When SiC (2H, P63mc) at ambient pressure is measured, the band gap is 3.2 eV. At the HSE06+D3(BJ) level, wurtzite silicon carbide (4 GPa) shows a calculated band gap of 3.16 eV. According to hybrid DFT (HSE06), monoclinic CaSi2CN2 (Cc) has a calculated band gap of 3.62 eV. At the PBE0@PBE level, GaBAs2 (R3m) (+0.8% biaxial strain in the (0001) plane) shows a calculated band gap of 1.66 eV. At the r2SCAN+rVV10 level, hexagonal ZnBa2Cl6 (P-62m) shows a calculated band gap of 4.46 eV. Measurements on Ag2S (low-temperature monoclinic, P21/c) find a band gap of 1.0 eV (298 K). According to DFT (r2SCAN), Ag2S (Pn-3m) has a calculated band gap of 1.92 eV. When InN (P63mc) is measured, the band gap is 0.7 eV (wurtzite, 298 K, approximate). At the DFT (PBEsol) level, indium(III) nitride shows a calculated band gap of 0.00 eV. At the DFT (r2SCAN) level, trigonal SrGe2S2 (P-3m1) shows a calculated band gap of 0.00 eV. At the DFT (PBEsol) level, fluorite-type vanadium dihydride (-1% isotropic strain within the (001) plane) shows a calculated band gap of 0.00 eV. In the lab, PbS (Fm-3m) shows a band gap of 0.41 eV (bulk). At the r2SCANh level, B1 lead(II) sulfide shows a calculated band gap of 1.02 eV. Measurements on AlP (F-43m) find a band gap of 2.5 eV (sphalerite, 298 K). According to HSE06@PBE, zincblende aluminium phosphide (F-43m) has a calculated band gap of 2.31 eV. According to rev-vdW-DF2, Zr2CBr2 MXene has a calculated band gap of 0.00 eV. According to hybrid DFT (HSE06), hexagonal CsFrSe2 (P63/mmc) has a calculated band gap of 2.01 eV. Experimentally, PbSe (Fm-3m) has a band gap of 0.26 eV (halite, 298 K). According to DFT (PBEsol), clausthalite (lead(II) selenide) has a calculated band gap of 0.17 eV. According to hybrid DFT (HSE06), CsPbCl3 (Cmcm) has a calculated band gap of 4.03 eV. At the r2SCAN+rVV10 level, tetragonal lithium hydrogen sulfide (P4/nmm) shows a calculated band gap of 3.09 eV. In experiments on SnTe (Fm-3m), the band gap is 0.2 eV. At the DFT (PBEsol) level, rocksalt tin(II) telluride (Fm-3m) shows a calculated band gap of 0.00 eV. At the HSE06@PBE level, orthorhombic AlGaInP3 (Imm2) shows a calculated band gap of 2.25 eV. At the r2SCAN+rVV10 level, rhombohedral NO2AgF6 (R-3) shows a calculated band gap of 1.95 eV. As measured, BiOBr (P4/nmm) has a band gap of 2.63 eV (undoped, solvothermal microspheres). According to hybrid DFT (HSE06), matlockite-type bismuth oxide bromide has a calculated band gap of 3.05 eV. According to DFT (LDA), tetragonal barium peroxide ([110], [001] shear strain component = +1.5%) has a calculated band gap of 2.05 eV. At the HSE06 with spin-orbit coupling level, rhombohedral BiNaSe2 (R-3m) shows a calculated band gap of 1.07 eV. At the HSE06 with spin-orbit coupling level, trigonal ZrLu2O2I4 (P3m1) shows a calculated band gap of 0.78 eV. At the hybrid DFT (HSE06) level, Mg2ZrBr6 (P3m1) shows a calculated band gap of 1.59 eV. According to HSE06 with spin-orbit coupling, RbPaSe3 (Pm-3m) has a calculated band gap of 1.27 eV. In the lab, BAs (F-43m) shows a band gap of 1.82 eV (cubic (zinc blende), single crystal, 300 K, UV-visible absorption). At the PBE0@PBE level, cubic boron arsenide (F-43m) shows a calculated band gap of 2.45 eV. According to hybrid DFT (HSE06), BaCO3 (R3m) has a calculated band gap of 6.42 eV. At the DFT (r2SCAN) level, BaB2Se4 (I422) shows a calculated band gap of 2.06 eV. At the PBE+rVV10L level, gamma-CuTi-type AgTi (+3% (001) biaxial strain, out-of-plane dimension fixed) shows a calculated band gap of 0.00 eV. According to DFT (PBE), the (100) surface of tetragonal SnZr2SiO8 (I-4m2) (6.8 Å thick) has a calculated band gap of 2.38 eV. According to hybrid DFT (HSE06), Lu2O2(SeO3) (Cmc21) has a calculated band gap of 5.49 eV. At the hybrid DFT (HSE06) level, In3P2SCl (Pmn21) shows a calculated band gap of 1.75 eV. According to GW (G0W0 from PBE), antifluorite lithium sulphide (Fm-3m) has a calculated band gap of 5.10 eV.